Computed values

vdW-DF2 run on cesium manganese bromide (P6₃/mmc, No. 194) finished: isotropic shear modulus = 6.12 GPa, isotropic Young's modulus = 16.2 GPa, isotropic Poisson's ratio = 0.327, elastic constant C11 = 27.6 GPa, elastic constant C12 = 11.0 GPa, elastic constant C13 = 6.8 GPa
r²SCAN+D4 run on tetragonal CsPb2Br5 (I4/mcm) finished: isotropic shear modulus = 9.96 GPa, isotropic Young's modulus = 24.9 GPa, isotropic Poisson's ratio = 0.248, elastic constant C11 = 34.9 GPa, elastic constant C12 = 20.8 GPa, elastic constant C13 = 8.7 GPa
revPBE+D3 run on orthorhombic calcium stannate finished: isotropic shear modulus = 80.0 GPa, isotropic Young's modulus = 203 GPa, isotropic Poisson's ratio = 0.270, elastic constant C11 = 274 GPa, elastic constant C12 = 89.5 GPa, elastic constant C13 = 107 GPa; vs experiment: shear modulus = 88 GPa (powder, ultrasonic interferometry)
revTPSS run on tetragonal barium molybdate finished: isotropic shear modulus = 23.9 GPa, isotropic Young's modulus = 63.0 GPa, isotropic Poisson's ratio = 0.320, elastic constant C11 = 91.1 GPa, elastic constant C12 = 51.6 GPa, elastic constant C13 = 41.3 GPa
vdW-DF2 run on orthorhombic CaZrO3 (Pnma) finished: isotropic shear modulus = 84.6 GPa, isotropic Young's modulus = 212 GPa, isotropic Poisson's ratio = 0.255, elastic constant C11 = 277 GPa, elastic constant C12 = 80.8 GPa, elastic constant C13 = 101 GPa; vs experiment: Young's modulus = 180 GPa (ceramic)
B3LYP run on lithium metagermanate (Cmc2₁, No. 36) finished: isotropic shear modulus = 46.4 GPa, isotropic Young's modulus = 114 GPa, isotropic Poisson's ratio = 0.229, elastic constant C11 = 132 GPa, elastic constant C12 = 38.3 GPa, elastic constant C13 = 40.1 GPa
optB88-vdW run on thallium arsenic selenide (R3m, No. 160) finished: isotropic shear modulus = 6.41 GPa, isotropic Young's modulus = 17.5 GPa, isotropic Poisson's ratio = 0.365, elastic constant C11 = 29.4 GPa, elastic constant C12 = 16.0 GPa, elastic constant C13 = 18.5 GPa; vs experiment: C11 = 33.9 GPa (acoustic velocity)
PBEsol run on chalcopyrite copper gallium telluride (I-42d, No. 122) finished: isotropic shear modulus = 26.8 GPa, isotropic Young's modulus = 69.4 GPa, isotropic Poisson's ratio = 0.295, elastic constant C11 = 79.5 GPa, elastic constant C12 = 45.1 GPa, elastic constant C13 = 44.6 GPa; vs experiment: Young's modulus = 60.4 GPa (chalcopyrite, ultrasound)
r²SCAN+D3 run on xenotime-type lutetium phosphate finished: isotropic shear modulus = 76.8 GPa, isotropic Young's modulus = 200 GPa, isotropic Poisson's ratio = 0.301, elastic constant C11 = 316 GPa, elastic constant C12 = 34.0 GPa, elastic constant C13 = 109 GPa; vs experiment: shear modulus = 73.3 GPa (Hill average of elastic constants measured by Brillouin scattering), Young's modulus = 192.1 GPa (Hill average of elastic constants measured by Brillouin scattering), Poisson's ratio = 0.31 (Hill average of elastic constants measured by Brillouin scattering), C11 = 320 GPa (Brillouin scattering), C12 = 36 GPa (Brillouin scattering), C13 = 115 GPa (Brillouin scattering)
HSE06+D3 run on Ba4Ru3O10 (Cmce) finished: isotropic shear modulus = 55.2 GPa, isotropic Young's modulus = 143 GPa, isotropic Poisson's ratio = 0.298, elastic constant C11 = 202 GPa, elastic constant C12 = 80.5 GPa, elastic constant C13 = 74.1 GPa
HSEsol run on Yb2Ti2O7 (Fd-3m) finished: isotropic shear modulus = 120 GPa, isotropic Young's modulus = 304 GPa, isotropic Poisson's ratio = 0.272, elastic constant C11 = 397 GPa, elastic constant C12 = 134 GPa, elastic constant C13 = 134 GPa
vdW-DF3-opt2 run on Mg₇Si₄O₁₄(OH)₂ (C2, No. 5) finished: isotropic shear modulus = 90.9 GPa, isotropic Young's modulus = 224 GPa, isotropic Poisson's ratio = 0.233